Calculated properties

compound & symmetry & case & theory & remark & result & measured \\
\hline
GaAl₂SbAs₂ & F222, no. 22 & - & PBE & doubtful & static dielectric constant κ 14.7 & - \\
B2 MgAg & Pm-3m, no. 221 & - & PBEsol & - & volume per atom 17.7 Å^3/atom & volume 18.16 Å³/atom (diffraction) \\
SiP2OF2 & P1 & - & an independent-particle absorption spectrum (r²SCAN+rVV10, shifted to HSE06's gap) & - & optical anisotropy Δn (589 nm) 0.480; real refractive index (589 nm) 2.44; calculated absorption onset relative to the band gap 0.00 eV & - \\
zinc-blende AlP & - & - & GW (G₀W₀@PBE) & - & calculated minimum direct band gap 4.203 eV & smallest direct gap 3.62 eV (zincblende, 300 K, excitonic gap, photoluminescence) \\
BaPdSi₂ (barium palladium silicide) & P4/nmm, no. 129 & - & r2SCAN & - & volumetric mass density 5.15 g/cc; energy relative to competing phases 296 meV/atom; cohesive energy per atom 4.21 eV/atom; D(EF) 0.67 per eV per atom & - \\
HfW2O8 & P-3m1 & - & rev-vdW-DF2 & - & total magnetic moment per atom 0.00 μ_B/atom & - \\
BiSbSeTe₂ & - & two-dimensional (2D) nanosheet, two layers, parallel, Te over Sb & HSE03 & - & calculated minimum direct band gap 0.838 eV & - \\
K₂TlFe₃O₆ (potassium thallium iron oxide) & C2, no. 5 & - & r2SCAN & - & total magnetic moment per atom 0.00 μ_B/atom & - \\
Ti3N2H2 & R-3m & - & PBEsol & - & logarithmic average phonon frequency ω_log 40.2 meV; London penetration depth λL in the clean limit 45 nm; ξ0 (clean limit) 1293 nm; λ⟨ω²⟩ 1159 meV² & - \\
CeLuPaO₆ (cerium lutetium protactinium oxide) & Cmcm, no. 63 & - & HSE06 & - & total magnetic moment per atom 0.00 μ_B/atom & - \\
Li₂Sb (lithium antimonide) & P-62c, no. 190 & - & r2SCAN & - & width of the photon-energy range with indefinite permittivity 0.30 eV; CIELAB chroma C*ab 1; lightness index L* 70; CIELAB a* 0.00; CIELAB yellow-blue coordinate b* 1; smallest principal plasma frequency ħω_p 0.55 eV & - \\
L12 Pd₃Ti & - & - & WC & - & average vF 2.531 10⁵ m/s & - \\
LuYAg₂Se₄ (lutetium yttrium silver selenide) & Imma, no. 74 & - & HSE06 & - & calculated minimum direct energy gap 2.79 eV & - \\
MnAlSi (manganese aluminum silicide) & Fdd2, no. 43 & - & r2SCAN & - & volume per atom 12.4 Å^3/atom & - \\
4H-Ag & P6₃/mmc, no. 194 & -1.5% biaxial strain in the (0001) plane & EAM (force field) & - & E_strain 4.854 meV/atom; average in-plane stress (tensile positive) -3.166 GPa & - \\
cubic SrF2 & Fm-3m & -1.6% biaxial strain in the (001) plane & PET-OMat-S (machine-learned potential) & - & softest optical mode frequency at q = 0 (negative if unstable) 211.3 cm⁻¹; mean κ_lat (T = 300 K) 8.014 W/(m K); κph(300 K) perpendicular to the c axis 7.697 W/(m K); κL,c(300 K) 8.648 W/(m K); isotropic average of the lattice thermal conductivity tensor at 300 K in the absence of isotopic disorder 8.025 W/(m K) & SrF2 (Fm-3m): thermal conductivity 8 W/(m K) (undoped); unstrained SrF2 (Fm-3m): thermal conductivity 8.07 W/(m K) (single crystal, 300 K), thermal conductivity 8.5 W/(m K) (single crystal) \\